DFT results

Within Meep, on r2SCAN, PrIrIn₂ (Cmcm, #63) is found to have a wire-grid PER at 193 nm of 16.6 dB and a TM transmittance of the wire-grid polarizer at 193 nm of 29 %.
Within DFT-HSE06, CuMnTeO6 (P42nm) is found to have a size of the largest magnetic moment inside any manganese atomic sphere of 2.81 μ_B and a size of the largest magnetic moment inside any copper atomic sphere of 0.84 μ_B.
Experimentally, ThSi2 (P6/mmm) has a volume of 19.35 Å³/atom (diffraction). Within optB88-vdW, ThSi2 (P6/mmm) is found to have a volume of 21 Å³/atom.
Within DFT-r2SCAN, PuIr₄B₄ (P4₂/n, #86) is found to have a net magnetization of 0.0 μ_B/atom.